| crystal | symmetry | case | method | remark | result | experimental value |
|---|---|---|---|---|---|---|
| Sr2CaLaPt | P4/mmm | - | DFT (r2SCAN) | - | computed bandgap energy 0.00 eV | - |
| ScZr2NiCu2In3 | Amm2 | - | DFT (r2SCAN) | - | E_f -0.41 eV atom⁻¹ | - |
| C10H10Cl6N2Pt | Ibam | - | r2SCAN+rVV10 | - | mean Bader atomic volume of nitrogen 13.6 Å3; mean Bader atomic volume of hydrogen 4.5 Å3; mean Bader atomic volume of platinum 14.2 Å3; mean Bader atomic volume of carbon 10.4 Å3; mean Bader atomic volume of chlorine 27.9 Å3 | - |
| YAl3N4 | Cm | Mg substitutional on Y | hybrid DFT (HSE06) | - | full width at half maximum of the emission band at 300 K for electron capture at charge 0 0.60 eV | - |
| Fe3Pd12Al | P4/mmm | - | DFT (r2SCAN) | - | saturation magnetization 0.68 T; spin polarisation P(E_F) -47 % | - |
| MgNiNpO6 | C2/c | - | r2SCAN+U | - | nearest-neighbour bond length d(Ni–O) 1.87 Å; nearest-neighbour bond length d(Np–O) 1.96 Å; nearest-neighbour bond length d(Mg–O) 2.09 Å | - |
| Rb2Cr2O7 | P-1 | - | hybrid DFT (HSE06) | - | computed bandgap energy 4.20 eV | - |
| BaLaAuSe2S | Cmcm | - | hybrid DFT (HSE06) | - | clamped-ion dielectric permittivity ε(∞) 6.70; refractive index n 2.59; birefringence 0.141; sub-gap reflectivity R 0.196; electronic dipole polarizability 25.4 Å³ per formula unit | - |
| Sc6Si2AsSe3 | C2/m | - | DFT (r2SCAN) | - | unscreened free-electron (Drude) plasma energy 3.29 eV; minimum unscreened ħω_p over polarizations 3.09 eV; lowest plasmon energy ħω_pl 17.58 eV; solar absorptance of an opaque sample 59 %; luminous transmittance of a 10 nm thick film 38 %; width of the hyperbolic frequency range 0.00 eV | - |
| YPdPtAl | P6_3mc | - | DFT (r2SCAN) | - | ε_2^inter(3 eV) 10; ε_2^inter(5 eV) 5.9 | - |
| Mg2IrCu3(02-21) slab | R-3m | - | DFT (r2SCAN) | - | work function Φ 4.18 eV | - |
| NiPt5Te12 | C2/m | - | r2SCAN+rVV10 | - | 5p-projected electron count per Te site in the occupied bands 4.1; occupied Te 5p band center relative to the Fermi level -3.67 eV | - |
| K2UO4 | I4/mmm | F substitutional on O, site 4e at 0 0 0.15, in the growth that favours it most | r2SCAN with HSE06 band edges | - | formation energy ΔE_f with the Fermi level at the center of the bandgap 0.11 eV | - |
| BeZnTe2 | Pmc2_1 | - | PBEsol+D3(BJ) | - | effective mass of electrons 0.29 m0 | - |
| Hf2Cu2In | P4/mbm | - | DFT (r2SCAN) | - | density of states at the Fermi level 0.52 per eV per atom | - |
| Ba6Y2Ti4O17 | P6_3/mmc | - | DFT (r2SCAN) | - | volume per atom 15.6 Å^3/atom | volume 15.50 Å³/atom (diffraction) |
| rhodochrosite (MnCO3) | R-3c | - | r2SCAN+U | - | B/G 2.33; longitudinal sound velocity v_L 6.85 km/s; transverse sound velocity 3.57 km/s; average sound velocity 4.00 km/s; Debye temperature T_D 546 K; theoretical minimum κ_L 1.6 W m-1 K-1 | - |
| monoclinic HfO2 | P21/c | interstitial H next to interstitial N | DFT (r2SCAN) | H_i–N_i can rearrange into a lower defect; N_i can rearrange into a lower defect | pair binding energy (energy released on pairing) for H_i[1+] + N_i[3+] → (H_i-N_i)[4+] -0.34 eV; pair binding energy (energy released on pairing) for H_i[1+] + N_i[2+] → (H_i-N_i)[3+] -0.15 eV; pair binding energy (energy released on pairing) for H_i[1+] + N_i[1+] → (H_i-N_i)[2+] 0.02 eV; pair binding energy (energy released on pairing) for H_i[1+] + N_i[1-] → (H_i-N_i)[0] 1.00 eV | - |
| Ag2HgSeI2 | Cmc21 | - | r2SCAN+rVV10 | - | V_zz(Ag) -3.27 ×10²¹ V/m²; EFG asymmetry parameter η at the Ag site 0.82; V_zz(Se) -23.7 ×10²¹ V/m²; EFG asymmetry parameter η at the Se site 0.32; V_zz(I) 6.24 ×10²¹ V/m²; EFG asymmetry parameter η at the I site 0.95 | - |
| RhZn2Al | I-4m2 | - | DFT (r2SCAN) | - | ε_2^inter(0.5 eV) 9.7; ε_2^inter(0.75 eV) 14; ε_2^inter(1 eV) 23; ε_2^inter(1.25 eV) 23; ε_2^inter(1.5 eV) 17; ε_2^inter(2 eV) 13 | - |
| Tm5Si2Sb2 | Cmce | neutral Sb monovacancy, Sb-rich | DFT (r2SCAN) | - | energy of formation 3.92 eV | - |
| Cu2P7 | C2/m | Rh on P's site | r2SCAN, against HSE06's band edges | - | acceptor ionization energy 0.92 eV; deepest defect transition level, from the nearer of the VBM and CBM 0.37 eV | - |
| BaPtIn3 | P4/nmm | - | DFT (r2SCAN) | - | shear modulus G 17.6 GPa; elastic modulus 48.1 GPa; Poisson coefficient 0.36; calculated density 8.33 g cm⁻³; bulk modulus (K) 58.3 GPa; A_U 0.78 | - |
| SrMgSbF | P4/nmm | Nd substitutional on Sr, in the growth that favours it most | r2SCAN with HSE06 band edges | further charges may be stable | formation energy (charge +1, Fermi level at VBM) -0.40 eV; formation energy (charge 0, Fermi level at VBM) 0.97 eV | - |
| ScGa7N8 | Cm | - | DFT (r2SCAN) | - | temperature derivative of the energy gap at 300 K -0.44 meV/K; zero-point renormalization of the band gap -264 meV; band-gap renormalisation ΔE_g at T = 300 K -334 meV; thermal shift of the energy gap on going from 0 to 300 K -70 meV; Tr(ε_∞)/3 5.60 | - |
| FeIrRh3 | Cm | - | DFT (PBEsol) | not the ground state | net magnetization 0.57 Bohr magnetons per atom | - |
| TaPdPtNi | P4/nmm | 1 + 1 superlattice | BEEF-vdW | - | N(E) within ~0.4 eV of E_F 0.505 states/eV per atom | - |
| PdIn2 | I4/mcm | -0.8% biaxial strain in the (100) plane | DFT (PBEsol) | - | lowest q = 0 optical phonon frequency ν_opt (minus sign if imaginary) 77.71 cm⁻¹ | - |
| Ag2SnTeS2 | Imm2 | Al on Sn's site | r2SCAN+rVV10 with HSE06 band edges | - | (0/1-) CTL above the VBM 0.04 eV; (0/1-) CTL below the CBM 0.90 eV | - |
| SnVSbO6 | P4_2nm | - | r2SCAN+U shifted to the HSE06 gap | - | computed absorption onset energy minus bandgap 0.45 eV; direct absorption edge (α = 10 μm⁻¹) 4.85 eV; α_dir(589 nm) 0.00 per μm; η_max of an ideal 0.5 μm thick solar cell (direct transitions only) 3.1 % | - |
| Mg3FeAl12Si4O24(BO3)4 | Pm | - | r2SCAN+U | - | 2p-projected electron count per B site in the occupied bands 1.1; DOS-weighted average of E − E_VBM over occupied B 2p states -7.01 eV; 2p-projected electron count per O site in the occupied bands 5.2; DOS-weighted average of E − E_VBM over occupied O 2p states -4.89 eV | - |
| CuZr15O32 | P1 | - | DFT (r2SCAN) | - | bulk modulus B_0 214 GPa | - |